DFT results

| Compound | Symmetry | Case | measured | Method | Remark | Result |
|---|---|---|---|---|---|---|
| MoLa2O6 | I-42m, #121 | - | - | r2SCANh | - | net magnetic moment μ 0.00 μ_B/atom |
| Mg3NF3 | Pm-3m | +1.2% biaxial strain in the (111) plane | - | GGA-PBEsol | - | lowest optical-branch frequency at the BZ center (negative for an imaginary mode) 187.0 cm⁻¹; average κL at 300 K 15.44 W/m·K; lattice thermal conductivity perpendicular to the c axis at 300 K 15.24 W/m·K; c-axis lattice thermal conductivity at 300 K 15.83 W/m·K; average κL at 300 K (isotopically pure) 15.78 W/m·K |
| CsFe2TeSe2 | Cmcm | - | - | r2SCAN+rVV10 | - | theoretical density 5.04 g cm⁻³; energy above the convex hull of competing phases 0 meV atom⁻¹; cohesive energy 3.81 eV atom⁻¹ |
| NbSe2 (niobium(IV) selenide) | R-3m, #166 | atomically thin sheet, 4 layers | - | DFT-LDA | - | cleaving energy 0.26 J/m² |
| C54 titanium disilicide | - | at 4 GPa | TiSi2 (Fddd) at ambient pressure: plasma energy = 4.2 eV (Drude fit to optical constants) | GGA-PBEsol | - | DOS near EF (about ±0.2 eV) 0.356 states/eV per atom; orientationally averaged unscreened plasma frequency 5.221 eV; (ρλ)_avg over directions 11.99 10⁻¹⁶ Ω m² |
| Co3MgO4 | R-3m, #166 | - | - | r²SCAN | - | atomic volume 9.2 Å³/atom |
| NiCaBN | P4/nmm, #129 | - | density = 4.309 g/cm³ (tetragonal, from X-ray cell) | r²SCAN | - | theoretical density 4.40 g cm⁻³; energy above the convex hull of competing phases -63 meV atom⁻¹; cohesive energy 5.41 eV atom⁻¹; total density of states (TDOS) at EF 0.12 per eV per atom |
| AlB2-type tantalum diboride | P6/mmm, #191 | - | resistivity = 37 μΩ cm (hexagonal) | GGA-PBEsol | doubtful | room-temperature resistivity 9.5 micro-ohm cm |
| NiAs-type magnesium sulphide | - | - | MgS (Fm-3m): formation enthalpy = -347 kJ/mol (298 K) | MACE-MPA-0 (machine-learned potential) | - | formation energy -1.40 eV atom⁻¹ |
| EuK2IO6 | Fm-3m, #225 | - | - | r²SCAN | - | formation energy -1.70 eV atom⁻¹ |
| Co2TaLiH6 | P4/mmm, #123 | - | - | r²SCAN | - | theoretical density 7.82 g cm⁻³; cohesive energy 3.37 eV atom⁻¹; total density of states (TDOS) at EF 0.30 per eV per atom |
| HfZrO4 (hafnium zirconate) | Pc, #7 | - | - | r²SCAN | - | theoretical density 8.20 g cm⁻³; energy above the convex hull of competing phases 19 meV atom⁻¹; cohesive energy 7.66 eV atom⁻¹ |
| (20-21)-oriented Os3YB2 surface | P6/mmm, #191 | - | - | GGA-PBE | - | γ_surf 2.38 J/m² |
| MnS2 | Pnnm | - | MnS2 (Pa-3): density = 3.463 g/cm³ (specific gravity relative to water) | r2SCAN+rVV10 | - | theoretical density 3.56 g cm⁻³; energy above the convex hull of competing phases 91 meV atom⁻¹; cohesive energy 3.91 eV atom⁻¹ |
| K2WF7 | P21 | - | - | r2SCAN+U | the magnetic order is undecided | maximum atomic magnetic moment μ_max 0.48 μB; spontaneous magnetization 0.06 T; min(E_non-FM) − EFM 0.0 meV per magnetic atom |
| Rb3As (trirubidium arsenide) | P63/mmc, #194 | - | - | PET-OMAD-S (machine-learned potential) | - | arithmetic mean of the Voigt and Reuss shear moduli 5.00 GPa; E_VRH 13.03 GPa; C11 18.23 GPa; C12 10.62 GPa; C13 3.69 GPa; C33 26.32 GPa |
| tetragonal CrRbF3 perovskite | - | - | - | PET-OMat, quasi-harmonic to first order (on a structure that the potential relaxed and DFT didn't) | - | orientationally averaged coefficient of linear thermal expansion α at 300 K from a machine-learned interatomic potential 39.3 ppm/K; linear thermal expansion coefficient along the a axis at 300 K from a machine-learning potential 58.2 ppm/K; αb (300 K, MLIP) 58.2 ppm/K; thermal expansion coefficient along the c axis at 300 K from a machine-learned potential 1.6 ppm/K |
| Co6Fe3Pr2Si9 | Cmmm, #65 | - | - | r²SCAN | - | incompressibility 169 GPa |
| InAlPSb | P3m1 | on the lattice of GaAlPSb | - | GGA-PBEsol | - | DOS near EF (about ±0.2 eV) 0.157 states/eV per atom; average Fermi velocity 3.355 10⁵ m/s |
| TaNbCCl2 | P3m1 | - | - | r2SCAN+rVV10 | - | theoretical density 7.00 g cm⁻³; cohesive energy 6.29 eV atom⁻¹; total density of states (TDOS) at EF 0.324 per eV per atom |
| In2CuAg | Pmm2, #25 | - | - | GGA-PBEsol | - | lowest optical-branch frequency at the BZ center (negative for an imaginary mode) 35.62 cm⁻¹ |
| VCrF6 | R-3, #148 | transition: Curie | - | r2SCAN+rVV10 fit to orders | - | Curie-Weiss temperature from energy mapping 56 K; spin-wave bandwidth from exchange constants fitted to magnetic orderings 27 meV; Dsw (energy-mapping method) 32 meV Å² |
| RbAu (rubidium auride) | Pm-3m, #221 | - | - | HSE | - | theoretical min. direct gap 1.62 eV |
| AsOCl3 | Cmc21, #36 | - | - | rev-vdW-DF2 | - | theoretical density 2.33 g cm⁻³; energy above the convex hull of competing phases 55 meV atom⁻¹ |